{"compound": "magnesium tantalum nitride (Mg2TaN3)", "space_group": "C2/c", "system": "under uniaxial strain of +1.5% in the [010] direction", "method": "mBEEF", "mean atomic volume [Å³/atom]": 12.2}
{"compound": "SnSSe", "space_group": "R3m", "method": "optB88-vdW", "mean atomic volume [Å³/atom]": 24.6}
{"compound": "δ-WN", "space_group": "P-6m2", "method": "OFR2", "mean atomic volume [Å³/atom]": 10.2, "measured": "volume 10.23 Å³/atom (diffraction)"}
{"compound": "Tl2CS3", "space_group": "C2/c", "method": "r2SCAN+rVV10", "mean atomic volume [Å³/atom]": 23.7}
{"compound": "CaGdCuSeS2", "space_group": "Cmcm", "method": "r²SCAN", "mean atomic volume [Å³/atom]": 22.3}
{"compound": "niobium cobalt arsenide (Nb4CoAs)", "space_group": "P4/mcc", "method": "r²SCAN", "mean atomic volume [Å³/atom]": 16.3}
{"compound": "2H delafossite copper gallium oxide", "system": "under uniaxial strain of -1% in the [0001] direction", "method": "PBEsol", "mean atomic volume [Å³/atom]": 10.9, "measured": "unstrained CuGaO2 (R-3m): volume 11.32 Å³/atom (diffraction)"}
{"compound": "W-Ir compound WIr2", "space_group": "C2/m", "method": "HSE06", "mean atomic volume [Å³/atom]": 14.5}
{"compound": "Zr-Ta-Mo compound Zr2TaMo3", "space_group": "R-3m", "method": "r²SCAN", "mean atomic volume [Å³/atom]": 18.7}
{"compound": "tetrataenite (NiFe)", "system": "under uniaxial strain of +2.25% in the [110] direction", "method": "MEAM (force field)", "mean atomic volume [Å³/atom]": 11.6, "measured": "unstrained NiFe (P4/mmm): volume 11.49 Å³/atom (diffraction)"}
{"compound": "manganese tantalum selenide (MnTa2Se5)", "space_group": "Cmcm", "method": "r2SCAN+rVV10", "mean atomic volume [Å³/atom]": 23.2}
{"compound": "potassium thallium iodide (KTlI2)", "space_group": "R3m", "system": "under uniaxial strain of +1.5% in the [11-20] direction", "method": "PET-OMat-S (machine-learned potential)", "mean atomic volume [Å³/atom]": 46.5}